First-principles data

We ran DFT-r2SCAN on orthorhombic Y2Zn3Ga5 in Ibam, No. 72 and found that its avg. Im ε_inter for λ from 800 to 2500 nm is 38.

We ran DFT-r2SCAN on tetragonal Nb2CoRh in P4/mmm, No. 123 (remark: metallic, and in good metals electrons carry most of the heat) and found that its bulk modulus divided by modulus of rigidity is 3.27, its longitudinal wave velocity is 5.47 km s⁻¹, its shear-wave speed cs is 2.55 km s⁻¹, its average acoustic velocity is 2.87 km s⁻¹, its TD is 346 K and its minimum lattice thermal conductivity κ_min is 0.97 W/mK.

When tetragonal AgZn2GaS4 in I-42m, No. 121 is calculated with r²SCAN+SOC, the r²SCAN energy gap with spin-orbit interaction is 2.03 eV.

When triclinic Sr2MoO5 in P1, No. 1 is calculated with DFT-r2SCAN (remark: signs depend on the cell's orientation), the piezoelectric strain coefficient d21 is 0.0 pC/N, the piezoelectric strain coefficient d22 is 0.0 pC/N, the piezoelectric strain coefficient d23 is 0.0 pC/N, the piezoelectric strain coefficient d24 is 0.1 pC/N, the piezoelectric strain coefficient d25 is 1.2 pC/N and the piezoelectric strain coefficient d26 is -0.5 pC/N.

When TlCmTe2 in R-3m is calculated with r²SCAN+rVV10 shifted to the HSE06 gap, the calculated absorption onset energy minus bandgap is 0.82 eV, the photon energy hν at the 10 per micron onset of direct absorption is 2.27 eV, the 589 nm absorption coefficient due to k-conserving transitions is 4.5 per μm and the ideal PCE at 0.5 μm absorber thickness (direct transitions only) is 13.5 %.

When Si_i in trigonal SrCa2O3 in P-3m1, No. 164 is calculated with the study of a defect (r²SCAN, against HSE06's band edges), the E_form (mid-gap Fermi level, growth conditions favoring the defect) is 1.89 eV and the interstitial formation energy at mid-gap (elemental reference) is 1.41 eV.

When Heusler Pd2TiAl (110) in Fm-3m, No. 225 (top layer Pd2TiAl, then Pd2TiAl) is calculated with DFT-r2SCAN, the Pd surface-atom displacement along the outward normal, referenced to the slab center is -0.12 Å, the Ti surface-atom displacement along the outward normal, referenced to the slab center is 0.04 Å and the Al surface-atom displacement along the outward normal, referenced to the slab center is -0.05 Å.

We ran DFT-r2SCAN on GdAlO3 in R-3c (at 300 K) and found that its median phonon mean free path for heat conduction is 4.2 nm, its median speed of heat-carrying phonons is 3.5 km s⁻¹ and its κ-weighted median phonon relaxation time is 1.7 ps.

When CB electrons in monoclinic lutetium hafnate (Lu2Hf2O7) in C2/m, No. 12 is calculated with r²SCAN+SOC, the Seebeck coefficient S at T = 600 K and doping concentration 1e+18 cm⁻³ is -486 uV/K, the Seebeck coefficient S at T = 600 K and doping concentration 1e+19 cm⁻³ is -291 uV/K and the Seebeck coefficient S at T = 600 K and doping concentration 1e+20 cm⁻³ is -118 uV/K.

We ran HSE12s on monoclinic Zr3Ta6BC2 in C2/m, No. 12 and found that its volume is 16.5 Å3/atom.

When tetragonal SrGaAlTe4 (210) in P4/nbm, No. 125 is calculated with r²SCAN+rVV10, the surface formation energy is 0.45 J/m^2.

When orthorhombic LaIr2Al10 in Cmcm, No. 63 is calculated with DFT-r2SCAN, the Vzz at the La nucleus is 1.77 ×10²¹ V/m², the absolute value of the nuclear quadrupole coupling constant of lanthanum is 8.81 MHz and the maximum lanthanum nuclear quadrupole resonance (NQR) frequency is 1.86 MHz.

When CuAl2O4 in Cm is calculated with DFT-r2SCAN, the relative change in magnetic moment per unit volumetric strain, (dM/M)/(dV/V) is 0.06 and the bulk modulus (K) is 205 GPa.

When inverse perovskite Ba3GeO in Pnma, No. 62 (at T = 300 K) is calculated with r²SCAN+rVV10, the phononic part of the thermal conductivity is 1.2 W/mK, the kL (no isotope scattering) is 1.2 W/mK, the lattice thermal conductivity κL for 100 nm grains is 0.99 W/mK, the lattice heat diffusivity is 0.92 mm²/s, the heat capacity at constant volume (Cv) is 1.31 MJ/(m³ K) and the mode-heat-capacity-weighted average anharmonic linewidth as a percentage of frequency is 5.2. Experiment gives it a thermal conductivity of 0.77 W/(m K) (polycrystal, 80.4% dense, 300 K, less the electrons' part, laser flash).

When monoclinic C10H19N2O4P in P2_1, No. 4 is calculated with r²SCAN+rVV10 shifted to the HSE06 gap, the photon energy hν at the 1 per micron onset of direct absorption is 6.42 eV, the calculated absorption onset energy minus bandgap is 0.03 eV, the photon energy hν at the 10 per micron onset of direct absorption is 6.77 eV, the 589 nm absorption coefficient due to k-conserving transitions is 0.00 per μm and the ideal PCE at 0.5 μm absorber thickness (direct transitions only) is 0.0 %.

When β-NbPt3 is calculated with DFT-r2SCAN, the average QTAIM charge of Nb is 1.71 e and the average QTAIM charge of Pt is -0.57 e.